Calculated properties

According to DD-RSH-CAM with spin-orbit coupling, rubidium trifluoromethanolate (RbCOF3) (P2_1/c) has a theoretical excess of the least direct gap over the band gap by DD-RSH-CAM of 0.00 eV.
At the LDA level, GeSe2 (I-42d) (remark: doubtful: it relaxed to a cell whose proportions differ from the given one's by over 8%) shows an energy of formation of -0.19 eV/atom. When GeSe2 (phase not stated) is measured, the formation enthalpy is -0.32198 eV/atom (298.15 K).
At the r2SCAN level, La2Au3Ga4Sn (P-4m2) shows a mean Bader basin volume (La) of 22.9 Å³, a mean Bader basin volume (Au) of 26.0 Å³, a mean Bader basin volume (Ga) of 16.6 Å³ and a mean Bader basin volume (Sn) of 24.0 Å³.
At the PBEsol level, AlCu (P6/mmm) (+1.2% strain applied along the [1-100] axis) (remark: doubtful: the k-mesh, or the interpolation on it, may be too coarse; without LO-TO splitting) shows a top optical phonon of 360 cm-1.
At the r²SCAN+rVV10 level, monolayer HfS2 on Os(10-10) (remark: the sheet didn't stay whole) shows a unrelaxed work of separation of 1.822 J/m², a spacing of 2.044 Å, a work function of the contact of 5.206 eV and a change of vacuum level on adding the sheet of -0.119 eV.
According to r2SCAN, ZrRh2Cu (P4/mmm) has a reflectance (450 nm) of 62 %, a reflectance (550 nm) of 59 %, a reflectance (633 nm) of 53 % and a reflectance (650 nm) of 52 %.
According to r²SCAN+SOC, gadox (Gd2O2S) (P-3m1) (using the Er2O2S cell parameters) has a net moment of 2.79 μB/atom.
At the r2SCAN level, chromium aluminium carbide (Cr2AlC) (R-3m) shows a field gradient Vzz (Cr) of 1.32 ×10²¹ V/m², a field gradient's asymmetry (Cr) of 0.00, a quadrupole coupling size (Cr) of 4.80 MHz, a highest NQR line (Cr) of 2.40 MHz, a field gradient Vzz (Al) of -4.10 ×10²¹ V/m² and a field gradient's asymmetry (Al) of 0.00.
At the r2SCAN level, TiNb3C2As2 (P3m1) shows a bulk modulus of 208 GPa.
According to r2SCAN, ZrTe3 (P4/mmm) has a volume of 28.9 Å³/atom. Experiment gives ZrTe3 (P21/m) a volume of 28.95 Å³/atom (293 K, diffraction).
According to r2SCAN, PrP5 (P21/m) (at 300 K) has a median speed (heat carriers along the best direction) of 2.1 km/s and a median lifetime (heat carriers along the best direction) of 16 ps.
According to r2SCAN, huntite-type PrGa3(BO3)4 (remark: 4f levels left out) has a theoretical least direct gap of 5.58 eV.